formula	symmetry	case	functional	remark	result	experiment
ZnCoF6	R-3	(0001) surface, ending in half a plane of Zn over 3 F	r²SCAN+U	-	filled surface states above valence top 0.75 eV; tensile surface stress averaged over directions -0.8 N/m	-
Mg2GeSe4	Pnma	Li on Mg's site, site 4c at 0.23 0.25 0.5	DFT-HSE06	-	transition level above valence band (+1/-1) 0.42 eV; transition level below conduction band (+1/-1) 2.01 eV	-
Ti5VGa2	P-4m2	-	DFT-r2SCAN	-	field gradient Vzz (V) 3.18 ×10²¹ V/m²; field gradient's asymmetry (V) 0.22; quadrupole coupling size (V) 4.00 MHz; highest NQR line (V) 0.854 MHz; field gradient Vzz (Ga) 0.79 ×10²¹ V/m²; field gradient's asymmetry (Ga) 0.02	-
Ba$_{2}$SrU$_{3}$N$_{8}$	R3m	-	DFT-r2SCAN	-	bulk over shear modulus 2.53; longitudinal sound speed 4.12 km/s; transverse sound speed 2.09 km/s; mean sound speed 2.35 km/s; Debye temperature 261 K; minimum lattice thermal conductivity 0.65 W/(m K)	-
C$_{4}$H$_{6}$N$_{4}$O$_{8}$	P$\bar{1}$	-	r²SCAN+rVV10	-	electrons per atom (filled shells, N 2p) 2.2; band centre from the valence band top (filled shells, N 2p) -7.21 eV	-
LaMn$_{3}$Cr$_{4}$O$_{12}$	Im$\bar{3}$	-	DFT-HSE06	-	electronic permittivity 5.49; refractive index 2.34; birefringence 0.000; reflectance below the gap 0.161; electronic polarisability 29.1 Å³ per formula unit	-
KBaCrCl$_{6}$	P$\bar{3}$1c	-	r²SCAN+U+rVV10	-	energy above hull 79 meV/atom; density 2.79 g/cm³	-
Mg$_{2}$CuIn$_{2}$	Ibam	-	DFT-r2SCAN	-	colour CIELAB (L*) 94; colour CIELAB (a*) 0.00; colour CIELAB (b*) 1; colour CIELAB (C*) 1	-
Tb$_{3}$WO$_{6}$(BO$_{3}$)	P6$_{3}$	-	DFT-r2SCAN	-	electronic permittivity 4.13; ionic permittivity 10.6; refractive index 2.03; birefringence 0.027; reflectance below the gap 0.116; electronic polarisability 20.3 Å³ per formula unit	-
zinc-blende BP	F-43m	at 300 K	DFT-r2SCAN	-	lattice thermal conductivity 470 W/(m K); isotopically pure lattice thermal conductivity 520 W/(m K); lattice thermal conductivity in 100 nm grains 100 W/(m K); lattice thermal diffusivity 230 mm²/s; isochoric heat capacity 2.07 MJ/(m³ K); heat capacity weighted anharmonic linewidth percent of frequency 0.15	thermal conductivity = 350 W/(m K) (300 K)
Y$_{3}$Mg$_{3}$RhCuAl	P$\bar{6}$	-	DFT-r2SCAN	-	mean Bader charge (Y) 1.48 e; mean Bader charge (Mg) 1.29 e; mean Bader charge (Rh) -3.04 e; mean Bader charge (Cu) -2.92 e; mean Bader charge (Al) -2.35 e	-
Ca$_{2}$Pd$_{6}$Sn	C2/m	-	DFT-r2SCAN	-	bulk modulus 106 GPa	-
Gd$_{7}$O$_{12}$	R$\bar{3}$	T = 300 K	DFT-r2SCAN	metallic, and in good metals electrons carry most of the heat; the lattice part leaves out scattering by electrons, so may be too high	lattice thermal conductivity (a) 3.2 W/(m K); lattice thermal conductivity (b) 3.2 W/(m K); lattice thermal conductivity (c) 3.3 W/(m K)	-
AgIn$_{5}$S$_{8}$	C2	-	r²SCAN+rVV10	-	hole mass (at 12° from [101]) 0.79 m_e; hole mass (at 12° from [10−1]) 1.2 m_e; hole mass (along b) 1.8 m_e	-
Lu$_{2}$CrTh$_{3}$O$_{12}$	Cm	-	DFT-r2SCAN	-	magnetic moment 0.00 μB per atom	-
K$_{2}$LaP$_{2}$S$_{7}$	P2$_{1}$/c	-	DFT-HSE06	-	calculated band gap 3.38 eV	-
LiBiW$_{2}$O$_{8}$	P2/c	-	DFT-r2SCAN	-	energy above hull 0.0 meV/atom; cohesive energy 5.72 eV/atom; density 7.74 g/cm³; formation energy with spin-orbit coupling -2.117 eV/atom	-
BaLa$_{2}$Sc$_{2}$O$_{7}$	P4$_{2}$/mnm	$\mathrm{Zr_{Sc}}$, optimal growth conditions for forming the defect	r²SCAN with HSE06 band edges	further charges may be stable	formation energy with Fermi level at valence band top (charge +1) -4.08 eV; formation energy with Fermi level at valence band top (charge -1) 6.79 eV	-
Ca$_{2}$FeN$_{2}$	Pnma	-	DFT-r2SCAN	-	energy above hull 88 meV/atom; cohesive energy 4.49 eV/atom; density 3.44 g/cm³	-
CaSnN₂	Pna2₁, #33	-	DFT-HSE06	-	calculated least direct gap 2.48 eV; calculated band gap with spin-orbit coupling 2.49 eV	CaSnN2 (R-3m): band gap = 2.3 eV (UV-vis diffuse reflectance)
C2H6K3O8P	P-1	(1-10) surface, ending in H (out of HO) over half a plane of H2O2, O (out of HO), H (out of HO), K, half a plane of H2O2, KH, O (out of HO) and O	r²SCAN+rVV10	-	outer atoms move out from slab middle (H) 0.05 Å	-
Ba8MgAu2	C2/m	-	DFT-r2SCAN	elastically unstable	elastic constant (C44) 5.3 GPa; elastic constant (C55) 10.7 GPa; elastic constant (C66) -2.6 GPa; elastic constant (C15) 0.7 GPa; elastic constant (C25) -3.2 GPa; elastic constant (C35) 1.1 GPa	-
CaAu$_{4}$Sn$_{12}$	Im$\bar{3}$	-	DFT-r2SCAN	-	shear modulus 19.3 GPa; Young's modulus 52.9 GPa; Poisson ratio 0.37; density 8.39 g/cm³; hydrostatic bulk modulus 68.5 GPa; universal anisotropy index 0.22	-
Rb2TiHF7	P21/m	-	DFT-r2SCAN	-	mean Bader basin volume (Rb) 25.4 Å³; mean Bader basin volume (Ti) 6.5 Å³; mean Bader basin volume (H) 1.0 Å³; mean Bader basin volume (F) 16.6 Å³	-
ordered K$_{0.5}$Rb$_{0.5}$GdSeS	Pm	(2+2) SL	MACE-MPA-0 (machine-learned potential)	-	bulk modulus 34 GPa	-
pseudo-scheelite CsReO$_{4}$(011) surface	-	top layer a half layer of O, then Re, a half layer of O and O, from the bulk band edges	DFT-r2SCAN	-	surface electron affinity 3.96 eV	-
VRu$_{2}$Ir	Imm2	-	DFT-r2SCAN	-	magnetic moment 0.06 μB per atom	-
Rb$_{2}$Cd$_{2}$InCl$_{7}$	I4/mmm	-	r²SCAN+rVV10 shifted to the HSE06 gap	-	refractive index at 589 nm (across c) 1.84; refractive index at 589 nm (along c) 1.85	-
ordered Hf$_{0.5}$Zr$_{0.5}$TaSe$_{4}$	C2/m	isolated sheet, 1-layer-thick film	rVV10	-	cleavage energy 0.45 J/m²	-
Ba2La2MgTi3O12	R-3m	-	DFT-r2SCAN	-	hole mass (in the ab plane) 1.8 m_e; hole mass (along c) 2.0 m_e	-
BaGeSi	P2$_{1}$3	-	DFT-r2SCAN	-	field gradient Vzz (Ba) 3.93 ×10²¹ V/m²; field gradient's asymmetry (Ba) 0.00; quadrupole coupling size (Ba) 22.4 MHz; highest NQR line (Ba) 11.2 MHz; field gradient Vzz (Ge) -11.1 ×10²¹ V/m²; field gradient's asymmetry (Ge) 0.00	-
CaInBi$_{4}$	Cmcm	-	r²SCAN+rVV10	-	quadrupole coupling size (In) 197 MHz; highest NQR line (In) 32.2 MHz	-